First-principles data

Formula	Symmetry	Case	Theory	Average volume per atom [Å³/atom]	observed
Hf3In2Ga	P63/mmc	-	r2SCAN meta-GGA	21	-
MgAl2Te2O10	P42/mnm	-	r2SCAN meta-GGA	10	-
MgTlInSnS4	No. 23	-	r2SCAN+rVV10	25	-
NdDyCr2O8	F222	-	r2SCAN+U	14	-
CdHgZn2Te2Se2	No. 3	-	PBE0	29	-
YMnBi2	P4/nmm	-	r2SCAN meta-GGA	26	-
intermetallic Zr10MoBi5	No. 97	-	r2SCAN meta-GGA	23	-
AlSb	F-43m	-1.2% biaxial strain in the (001) plane	PET-MAD-S 1.6 (machine-learned potential)	29	unstrained AlSb (F-43m): volume 28.86 Å³/atom (diffraction)